Crystal	Symmetry	Case	measured	Functional	Calculated band gap [eV]
RbAu2Si2	I4/mmm	-	-	DFT-PBEsol	0.00
potassium nickel phosphide KNi$_{2}$P$_{2}$	C2/m	treated as non-magnetic	-	r2SCAN+rVV10	0.00
Co-Cu-Al compound CoCuAl	Pm	at 7.5 gigapascals	-	PBE+D2	0.00
Hf-Pd-Pb compound HfPdPb	F$\bar{4}$3m	-	-	DFT-HSE06	0.48
actinium hafnium oxide Ac$_{2}$Hf$_{3}$O$_{9}$	P$\bar{3}$c1	-	-	DFT-HSE06	5.59
palladium platinum germanide PdPtGe	I$\bar{4}$m2	-	-	DFT-PBEsol	0.00
PbNbNBr$_{4}$	C2	-	-	DFT-HSE06	1.77
barium beryllium nitride BaBe$_{2}$N$_{2}$	I4/mcm	-	-	DFT-HSE06	2.34
ordered In$_{0.5}$Ga$_{0.5}$S	-	2D sheet, untwisted bilayer, S facing a hollow of the other layer	-	r2SCAN+D4	1.90
lithium gallium oxide LiGaO$_{2}$	I4$_{1}$/amd	-	LiGaO2 (Pna21): optical gap = 5.6 eV (at an unstated temperature, on a sample made by ion exchange)	HSE06@PBE	5.11
La-Ga compound LaGa$_{2}$	P6/mmm	-	band gap = 0 eV (a metal, no gap)	r2SCAN+SOC	0.00
Pb3LaO4Cl	I4mm	-	-	DD-r2SCANH with spin-orbit coupling	3.54
K$_{3}$(BH$_{4}$)$_{2}$Cl	P$\bar{3}$m1	-	-	DFT-HSE06	7.28
lanthanum copper bromide La$_{2}$Cu$_{2}$Br	P$\bar{6}$m2	treated as non-magnetic	-	DFT-r2SCAN	0.00
LiCu2VS4	P-42m	-	-	DFT-HSE06	1.95
indium iridium fluoride InIrF$_{6}$	Fm$\bar{3}$m	-	-	DFT-HSE06	2.80
SiH$_{2}$Br$_{2}$	P2$_{1}$/m	-	-	DFT-HSE06	5.72
thallium lead sulfide Tl$_{2}$PbS$_{2}$	R$\bar{3}$m	-	-	DFT-r2SCAN	0.43
GeHf$_{2}$O$_{6}$	C222	+1% (100) biaxial strain	-	DFT-HSE06	5.86
indium gallium aluminum phosphide InGaAlP$_{3}$	P3m1	P3m1 site ordering, fraction of unlike pairs = 0%	-	SCAN	1.34
copper manganese zirconium oxide Cu$_{3}$Mn$_{4}$ZrO$_{12}$	Im$\bar{3}$	-	-	DFT-r2SCAN	0.00
Ba2HfPbO6	P4/mmm	+2.4% uniaxial strain along [001], other dimensions held	-	r2SCAN+SOC	0.54
indium chromium telluride InCrTe$_{3}$	R3c	-	-	r2SCAN+rVV10	0.00
Mg-Ni compound MgNi$_{8}$	P4/mmm	-	-	DFT-r2SCAN	0.00
lead nickel cobalt oxide PbNiCo$_{3}$O$_{8}$	C2/m	-	-	r2SCAN+U	0.56
rubidium gallium tantalum oxide Rb$_{2}$GaTa$_{3}$O$_{10}$	Cm	-	-	DFT-r2SCAN	3.19
AuAlSe2	P3m1	-	-	DFT-PBEsol	0.00
scandium chromium fluoride ScCrF$_{6}$	Fm$\bar{3}$m	-	-	DFT-r2SCAN	3.26
Ti-W-Ru compound Ti$_{2}$WRu$_{3}$	P4/mmm	-	-	vdW-DF-cx	0.00
BaAgBi	P63/mmc	-	-	DFT-HSE06	0.00
alpha-Sn	Fd$\bar{3}$m	at 0.5 gigapascals	Sn (α (gray tin), Fd-3m) at ambient pressure: band gap = 0.0 eV (zero-gap)	PBE+D3(BJ)	0.00
ScBO3	P6322	-	-	DFT-r2SCAN	4.94